| Compound | Symmetry | Case | Method | Remark | Result | observed |
|---|---|---|---|---|---|---|
| lithium niobium oxide Li3Nb2O6 | R32 | double counting: following, bands: r2scan, kelvin: 600 | r²SCAN+DMFT at 600 K | - | magnetic ions' share of the states at the poorer edge of the gap by DMFT, taken as 0 if there is no gap or a wide band sets it 0.00 % | - |
| Co-Ni compound Co2Ni | I4/mmm | - | PET-OMat-S (machine-learned potential) | - | formation energy 0.00 eV per atom | - |
| amorphous (Ga2O3)0.19(SiO2)0.333(WO3)0.238(ZnO)0.238 | - | - | r²SCAN+rVV10 | a learned potential made the glass | mean Born charge (Ga) 3.03 e; mean Born charge (O) -1.80 e; mean Born charge (Si) 3.37 e; mean Born charge (W) 4.79 e; mean Born charge (Zn) 2.19 e | - |
| monazite-type lanthanum vanadate | - | holes | HSE06 + SOC | - | highest power factor over relaxation time (300 K) 7.2 ×10¹⁰ W/(m K² s); highest power factor over relaxation time (600 K) 9.7 ×10¹⁰ W/(m K² s); highest power factor over relaxation time (900 K) 10 ×10¹⁰ W/(m K² s) | - |
| La2N2S | C2/c | - | r²SCAN | - | gap slope with pressure -4.8 meV/GPa; calculated gap slope with log volume 0.43 eV; calculated least direct gap slope with log volume -0.29 eV; hydrostatic bulk modulus 90.3 GPa | - |
| TaSn3SSe7 | P3m1 | under biaxial strain of +0.5% in the (0001) plane | r²SCAN+D3(BJ) | - | volume 25.0 Å³ per atom | - |
| Ba2MgInZn2Ga4 | C222 | - | WC | - | density of states within about 0.4 eV of the Fermi level 0.381 states/eV per atom; energy of mixing from BaMgZnGa2 and BaInZnGa2 in the I-4m2 structure -11.65 meV/atom | - |
| MgCd2Cl6 | C2/m | sheet, 1 layer | r²SCAN+D3(BJ) | - | mean electron effective mass 0.52 electron masses | - |
| Sr2Fe2F10·H2O | Cmce | - | r²SCAN+U | - | electron density of states mass 47 m_e; effective density of conduction states at 300 K 8e+21 per cm³; distance to the next conduction band of its spin 0.00 eV; hole mass 17 m_e; hole density of states mass 11 m_e; effective density of valence states at 300 K 8.6e+20 per cm³ | - |
| Ni-Rh compound Ni3Rh7 | C2/m | - | r²SCAN | - | calculated band gap 0.00 eV | - |
| hafnium silicide Hf3Si2 | - | (101) film, thickness of about 8 Å, with substitution of the outermost Hf by Ta | HSE | - | density of states within about 0.2 eV of the Fermi level 0.457 states/eV per atom | - |
| ordered Cd0.5Zn0.5SiAs2 | I-4 | - | GW (G₀W₀@r²SCAN) | - | calculated least direct gap 1.78 eV; quasiparticle weight at valence top 0.78; quasiparticle weight at conduction bottom 0.78; calculated band gap with spin-orbit coupling 1.72 eV; calculated least direct gap with spin-orbit coupling 1.72 eV | - |
| Mg-Pd-Cu compound Mg4Pd3Cu | R-3m | - | r²SCAN | - | wavelength (dip in reflectance) 490 nm; reflectance (dip in reflectance) 52 % | - |
| NaCd2ZnF8 | Cmmm | - | r²SCAN | - | energy above hull 46 meV/atom; cohesive energy 3.34 eV/atom; density 4.63 g/cm³ | - |
| Sn6Se5Te | C2/m | lattice fixed to that of Pb6Se5Te | HISS+SOC | doubtful: the gap is so narrow that the bands may be crossed or inverted | calculated band gap 0.13 eV | - |
| EuZnAsH | P3m1 | - | r²SCAN | - | electron mass (in the ab plane) 0.23 m_e; electron mass (along c) 1.8 m_e | - |
| rubidium mercury zinc fluoride Rb2HgZn3F12 | P2_1/m | - | r²SCAN | - | sizes of spin moments (with spin-orbit coupling, Hg) 0.25 μB; sizes of spin moments (with spin-orbit coupling, Zn) 0.15 μB; net spin moment (with spin-orbit coupling) 1.96 μB per formula unit | - |
| Sr-Pt-In compound Sr2PtIn6 | P-3m1 | (0001) surface plane, 12.6 Å thick layer | SCAN+rVV10 | - | work function 4.36 eV | - |
| rock salt zirconium nitride | - | +1.2% [001] uniaxial strain | HSE | - | calculated band gap 0.00 eV | unstrained ZrN (Fm-3m): band gap 0 eV (a metal, no gap) |
| yttrium ruthenium chloride Y6RuCl10 | P-1 | - | r²SCAN+rVV10 shifted to the HSE06 gap | - | calculated onset above band gap 0.09 eV; onset of direct absorption at 10 per μm 1.09 eV; direct absorption at 589 nm 10 per μm; efficiency of an ideal solar cell 0.5 μm thick by direct absorption 20.1 % | - |
| Tl2BeF4 | Pnma | - | r²SCAN | - | electronic permittivity 3.07; ionic permittivity 20.5; refractive index 1.75; birefringence 0.008; reflectance below the gap 0.075; electronic polarisability 11.1 Å³ per formula unit | - |
| Hf-Zn-Sn compound Hf5ZnSn3 | P6_3/mcm | - | r²SCAN | - | electrons per atom (filled shells, Sn 5p) 3.0; band centre from the Fermi level (filled shells, Sn 5p) -2.95 eV | - |
| strontium scandium aluminum selenide Sr2ScAlSe5 | Cmc2_1 | - | r²SCAN+rVV10 | - | elastic constant (C11) 108 GPa; elastic constant (C12) 25.9 GPa; elastic constant (C13) 31.3 GPa; elastic constant (C22) 66.6 GPa; elastic constant (C23) 36.2 GPa; elastic constant (C33) 67.6 GPa | - |
| crystalline BeNi on amorphous Al2O3 | - | - | r²SCAN with HSE06 band edges | a learned potential made the glass; doubtful | hole barrier 4.106 eV | - |